Simulation summary

rutile OsO2, (001) plane strained biaxially by +1% by DFT (PBE) → density of states within about 0.2 eV of the Fermi energy 0.486 states/eV per atom
Ag by DFT (PBEsol) → density of states within about 0.2 eV of the Fermi energy 0.263 states/eV per atom, average Fermi velocity 14.16 10⁵ m/s, direction-averaged Drude plasma frequency 9.211 eV, bulk resistivity × MFP, directional mean 8.332 10⁻¹⁶ Ω m²; vs observed: plasma energy 9 eV (approximate, Drude plasma energy)
TiPtSe4 in P-3m1, same cell size and shape as CrPtSe4 by rev-vdW-DF2 → density of states within about 0.2 eV of the Fermi energy 0.322 states/eV per atom
Pd2Si in P-62m by DFT (PBE) → density of states within about 0.2 eV of the Fermi energy 0.222 states/eV per atom
Ni2Si in I4/mmm, on the lattice of Pt2Si by r2SCAN meta-GGA → density of states within about 0.2 eV of the Fermi energy 0.618 states/eV per atom, average Fermi velocity 4.884 10⁵ m/s, max. atomic spin moment m_s 0.000 μ_B
TiAl2 in Cmcm, same cell size and shape as TiSi2 by DFT-LDA → density of states within about 0.2 eV of the Fermi energy 0.524 states/eV per atom
face-centered cubic Ba by DFT (PBE) → density of states within about 0.2 eV of the Fermi energy 1.731 states/eV per atom, average Fermi velocity 2.899 10⁵ m/s, polycrystalline shear modulus in the Voigt-Reuss-Hill approximation 4.04 GPa, Young's modulus (Voigt–Reuss–Hill average) 10.41 GPa, c11 9.32 GPa, c12 7.61 GPa; vs observed: Ba (Im-3m): shear modulus 5 GPa; Ba (bcc, Im-3m): Young's modulus 12.8 GPa (300 K, annealed)
Ge by DFT (PBEsol) → density of states within about 0.2 eV of the Fermi energy 0.018 states/eV per atom, polycrystalline shear modulus in the Voigt-Reuss-Hill approximation 47.92 GPa, Young's modulus (Voigt–Reuss–Hill average) 116.2 GPa, c11 114.5 GPa, c12 43.81 GPa, c44 58.77 GPa; vs observed: shear modulus 54.5 GPa (isotropic aggregate from single-crystal elastic data), Young's modulus 132 GPa, C11 129 GPa (single crystal, 300 K), C12 48.3 GPa (single crystal, 300 K), C44 66.66 GPa (single crystal, 298 K)
SrAg2As2 in P4/nmm by SCAN → density of states within about 0.2 eV of the Fermi energy 0.282 states/eV per atom
NbMoN2 in Pmm2, on the lattice of WMoN2 by DFT (PBEsol) → density of states within about 0.2 eV of the Fermi energy 0.375 states/eV per atom, average Fermi velocity 4.907 10⁵ m/s, direction-averaged Drude plasma frequency 5.223 eV, bulk resistivity × MFP, directional mean 10.04 10⁻¹⁶ Ω m²
Au5Sn in R32, +2.4% strain along [0001], no Poisson relaxation by DFT (PBEsol) → density of states within about 0.2 eV of the Fermi energy 0.251 states/eV per atom, direction-averaged Drude plasma frequency 5.952 eV, in-plane Drude plasma frequency 6.394 eV, intraband plasma energy for polarisation parallel to the c axis 4.950 eV, bulk resistivity × MFP, directional mean 13.73 10⁻¹⁶ Ω m², ρλ perpendicular to the c-axis 11.78 10⁻¹⁶ Ω m²
SrPtZnGa in R3m, (11-20) surface, 8.7 Å film by r2SCAN+SOC (remark: doubtful) → density of states within about 0.2 eV of the Fermi energy 0.504 states/eV per atom
hcp Re in P63/mmc, +2.4% biaxial strain in the (0001) plane by r2SCAN meta-GGA → density of states within about 0.2 eV of the Fermi energy 0.883 states/eV per atom, strain energy 36.46 meV atom⁻¹, mean biaxial stress (tension positive) 15.56 GPa
TaHfC2 in R-3m by rev-vdW-DF2 → density of states within about 0.2 eV of the Fermi energy 0.272 states/eV per atom, average Fermi velocity 7.578 10⁵ m/s
HfNbSi2 in R-3m by DFT (PBEsol) → density of states within about 0.2 eV of the Fermi energy 0.552 states/eV per atom, average Fermi velocity 4.027 10⁵ m/s, polycrystalline shear modulus in the Voigt-Reuss-Hill approximation 57.55 GPa, Young's modulus (Voigt–Reuss–Hill average) 152.1 GPa, c11 219.4 GPa, c12 81.81 GPa
LiCu2Si in Fm-3m by r2SCAN meta-GGA → density of states within about 0.2 eV of the Fermi energy 0.217 states/eV per atom, average Fermi velocity 10.98 10⁵ m/s
AlB2-type MgB2, (11-20) plane strained biaxially by -2.4% by DFT (PBEsol) → density of states within about 0.2 eV of the Fermi energy 0.227 states/eV per atom, average Fermi velocity 8.588 10⁵ m/s, direction-averaged Drude plasma frequency 7.348 eV, bulk resistivity × MFP, directional mean 8.524 10⁻¹⁶ Ω m², strain energy 13.56 meV atom⁻¹, mean biaxial stress (tension positive) -10.16 GPa; vs observed: unstrained MgB2 (P6/mmm): plasma energy 6.3 eV (in the basal plane, 295 K, ellipsometry and reflectivity)
WMoGe2Si2 in Amm2, (010) surface, 9.3 Å film by r2SCAN+SOC → density of states within about 0.2 eV of the Fermi energy 0.451 states/eV per atom
SrIr2 in Fd-3m by r2SCAN+SOC → density of states within about 0.2 eV of the Fermi energy 0.975 states/eV per atom
NiRhAl in P3m1 by DFT (PBE) → density of states within about 0.2 eV of the Fermi energy 0.607 states/eV per atom, average Fermi velocity 4.363 10⁵ m/s, direction-averaged Drude plasma frequency 5.229 eV, in-plane Drude plasma frequency 5.895 eV, intraband plasma energy for polarisation parallel to the c axis 3.539 eV, bulk resistivity × MFP, directional mean 9.176 10⁻¹⁶ Ω m²
CaZn2Sb2 in P-3m1, (0001) plane strained biaxially by -1% by DFT (PBEsol) → density of states within about 0.2 eV of the Fermi energy 0.037 states/eV per atom, strain energy 1.632 meV atom⁻¹, mean biaxial stress (tension positive) -1.101 GPa
TiZr2N3 in P-3m1 by LDA+SOC → density of states within about 0.2 eV of the Fermi energy 0.342 states/eV per atom
PdS in P6_3/mmc, same cell size and shape as NiS by r2SCAN meta-GGA → density of states within about 0.2 eV of the Fermi energy 0.342 states/eV per atom, average Fermi velocity 4.753 10⁵ m/s, direction-averaged Drude plasma frequency 5.122 eV, in-plane Drude plasma frequency 4.142 eV, intraband plasma energy for polarisation parallel to the c axis 6.663 eV, bulk resistivity × MFP, directional mean 12.86 10⁻¹⁶ Ω m²
Si3CSn2 in P3m1, (0001) plane strained biaxially by +4.5% by AM05 → density of states within about 0.2 eV of the Fermi energy 0.091 states/eV per atom
gray tin (Sn), +2.25% biaxial (110) strain at constant perpendicular cell length by DFT (PBEsol) → density of states within about 0.2 eV of the Fermi energy 0.094 states/eV per atom, strain energy 9.400 meV atom⁻¹, mean biaxial stress (tension positive) 1.988 GPa
fluorite-type LuH2 in Fm-3m by DFT (PBE) → density of states within about 0.2 eV of the Fermi energy 0.193 states/eV per atom, average Fermi velocity 7.221 10⁵ m/s
ZrMo2 Laves phase, under 2.5 GPa pressure by DFT-LDA → density of states within about 0.2 eV of the Fermi energy 0.537 states/eV per atom
V3Sn in Pm-3n, same cell size and shape as V3Ge by DFT (PBEsol) → density of states within about 0.2 eV of the Fermi energy 1.380 states/eV per atom, max. atomic spin moment m_s 0.000 μ_B
Ta3Nb2C5 in Cm by SCAN → density of states within about 0.2 eV of the Fermi energy 0.764 states/eV per atom
TaSiGe2 in R-3m by DFT (PBEsol) → density of states within about 0.2 eV of the Fermi energy 0.423 states/eV per atom, average Fermi velocity 5.995 10⁵ m/s, polycrystalline shear modulus in the Voigt-Reuss-Hill approximation 52.24 GPa, Young's modulus (Voigt–Reuss–Hill average) 136.1 GPa, c11 156.8 GPa, c12 60.60 GPa
Ir by WC → density of states within about 0.2 eV of the Fermi energy 0.895 states/eV per atom, average Fermi velocity 8.022 10⁵ m/s, direction-averaged Drude plasma frequency 10.71 eV, bulk resistivity × MFP, directional mean 3.704 10⁻¹⁶ Ω m²; vs observed: Ir (Fm-3m): product of resistivity and mean free path 3.8 10⁻¹⁶ Ω m² (film, 295 K, by Fuchs' model, Fuchs-Sondheimer fit of resistivity against thickness)
AlP3N4 in P-43m by vdW-DF → density of states within about 0.2 eV of the Fermi energy 0.389 states/eV per atom